DFT results

When MgHgNiF6 [P-31c] is calculated with DFT-HSE06, the calculated smallest valence-to-conduction band separation at the same k-point is 4.02 eV and the calculated electronic band gap E$_g$ with SOC included is 3.94 eV. In experiments on MnTe (NiAs type, P63/mmc), the smallest direct gap is 1.3 eV (approximate) and the band gap is 1.3 eV. When MnTe [No. 62] is calculated with DFT-HSE06, the calculated smallest valence-to-conduction band separation at the same k-point is 2.80 eV and the calculated electronic band gap E$_g$ with SOC included is 2.64 eV. We ran DFT-HSE06 on ordered Hf$_{0.5}$Zr$_{0.5}$SeS [No. 156] and found that its calculated smallest valence-to-conduction band separation at the same k-point is 2.03 eV and its calculated electronic band gap E$_g$ with SOC included is 1.18 eV. When CaMnFeNbN$_4$ [No. 113] is calculated with DFT-HSE06, the calculated smallest valence-to-conduction band separation at the same k-point is 0.36 eV. We ran DFT-HSE06 on Cs3ErTe3 [C2/m, no. 12] (remark: 4f levels left out) and found that its calculated smallest valence-to-conduction band separation at the same k-point is 2.95 eV and its calculated electronic band gap E$_g$ with SOC included is 2.75 eV. We ran HSE06+D3 on CuPtSbS2 [Cmc21] and found that its calculated smallest valence-to-conduction band separation at the same k-point is 1.20 eV, its calculated electronic band gap E$_g$ with SOC included is 0.54 eV, its calculated density is 8.09 g/cm3 and its energy above the lowest-energy combination of other phases is -21 meV per atom. When CaInF$_3$ [No. 160] is calculated with DFT-r2SCAN, the calculated smallest valence-to-conduction band separation at the same k-point is 3.79 eV. When Co(NO$_3$)$_2$·2H$_2$O [No. 14] is calculated with r2SCAN+U+rVV10, the calculated smallest valence-to-conduction band separation at the same k-point is 3.38 eV. When Sr$_2$AlSbO$_6$ [No. 87] is calculated with DFT-HSE06, the calculated smallest valence-to-conduction band separation at the same k-point is 4.29 eV, the calculated density is 5.97 g/cm3 and the energy above the lowest-energy combination of other phases is -3 meV per atom. We ran DFT-HSE06 on Pb$_2$O$_3$ [No. 14] and found that its calculated smallest valence-to-conduction band separation at the same k-point is 2.18 eV and its calculated electronic band gap E$_g$ with SOC included is 1.99 eV. We ran DFT-HSE06 on Ca2HBr2F [P-4m2] and found that its calculated smallest valence-to-conduction band separation at the same k-point is 5.39 eV and its calculated electronic band gap E$_g$ with SOC included is 5.35 eV. We ran DFT-HSE06 on Bi$_2$Si$_2$O$_7$ [No. 12] and found that its calculated smallest valence-to-conduction band separation at the same k-point is 3.54 eV, its calculated electronic band gap E$_g$ with SOC included is 3.00 eV and its calculated direct band gap with SOC is 3.05 eV. We ran DFT-HSE06 on MgIn10Se10S6 [P2/m] and found that its calculated smallest valence-to-conduction band separation at the same k-point is 0.70 eV. We ran DFT-HSE06 on ScSbTe [No. 62] and found that its calculated smallest valence-to-conduction band separation at the same k-point is 0.78 eV, its calculated electronic band gap E$_g$ with SOC included is 0.22 eV and its calculated direct band gap with SOC is 0.71 eV. We ran DFT-HSE06 on ordered VBr$_{0.5}$Cl$_{1.5}$ [No. 12] and found that its calculated smallest valence-to-conduction band separation at the same k-point is 4.22 eV. We ran DFT-HSE06 on RbK2Mg2F7 [I4/mmm, no. 139] and found that its calculated smallest valence-to-conduction band separation at the same k-point is 9.14 eV and its calculated electronic band gap E$_g$ with SOC included is 8.99 eV. We ran DFT-HSE06 on ZrMo2O8 [Pmn21] and found that its calculated smallest valence-to-conduction band separation at the same k-point is 4.76 eV. When PdRhF$_6$ [No. 148] is calculated with DFT-r2SCAN, the calculated smallest valence-to-conduction band separation at the same k-point is 0.32 eV. When Nb$_2$Ni$_3$Se$_8$ [No. 55] is calculated with DFT-HSE06, the calculated smallest valence-to-conduction band separation at the same k-point is 0.85 eV and the calculated electronic band gap E$_g$ with SOC included is 0.63 eV. In the lab, Ag2MoO4 (Fd-3m) shows an optical gap of 3.38 eV (the highest of five samples, the lowest being 3.30 eV, at an unstated temperature, by diffuse reflectance, on a powder). When Ag$_2$MoO$_4$ [No. 62] is calculated with DFT-HSE06, the calculated smallest valence-to-conduction band separation at the same k-point is 3.09 eV and the calculated electronic band gap E$_g$ with SOC included is 3.06 eV. When K$_2$OsO$_4$ [No. 38] is calculated with DFT-HSE06, the calculated smallest valence-to-conduction band separation at the same k-point is 2.56 eV. When Ac$_2$AuIrO$_8$ [No. 2] is calculated with DFT-HSE06, the calculated smallest valence-to-conduction band separation at the same k-point is 1.13 eV. We ran DFT-r2SCAN on Rb$_4$HgF$_6$ [No. 167] and found that its calculated smallest valence-to-conduction band separation at the same k-point is 3.82 eV and its calculated electronic band gap E$_g$ with SOC included is 3.67 eV. When AlSeI [No. 62] is calculated with DFT-HSE06, the calculated smallest valence-to-conduction band separation at the same k-point is 2.56 eV. When B6P [R-3m] (on the r2SCAN structure) is calculated with r2SCANh, the calculated smallest valence-to-conduction band separation at the same k-point is 3.36 eV. When K2BeCl4 [P21/m] is calculated with DFT-HSE06, the calculated smallest valence-to-conduction band separation at the same k-point is 7.00 eV and the calculated electronic band gap E$_g$ with SOC included is 6.98 eV. We ran DFT-HSE06 on Na$_2$NiPd$_2$O$_6$ [No. 12] and found that its calculated smallest valence-to-conduction band separation at the same k-point is 2.75 eV. When GeV4S8 (F-43m) is measured, the band gap is 0.35 eV (cubic lacunar spinel, single crystal, 300 K, infrared reflectivity). When lacunar spinel GeV$_4$S$_8$ is calculated with DFT-HSE06, the calculated smallest valence-to-conduction band separation at the same k-point is 1.05 eV. We ran DFT-HSE06 on CuCr$_2$O$_6$ [No. 2] and found that its calculated smallest valence-to-conduction band separation at the same k-point is 2.30 eV. When SnP$_2$O$_3$Cl$_8$ [No. 2] is calculated with DFT-HSE06, the calculated smallest valence-to-conduction band separation at the same k-point is 4.78 eV, the calculated electronic band gap E$_g$ with SOC included is 4.74 eV and the calculated direct band gap with SOC is 4.77 eV. When PbYBiZrO$_6$ [No. 13] is calculated with DFT-HSE06, the calculated smallest valence-to-conduction band separation at the same k-point is 3.05 eV. When Rb$_2$SeBr$_6$ [No. 225] is calculated with r2SCAN+rVV10, the calculated smallest valence-to-conduction band separation at the same k-point is 2.21 eV.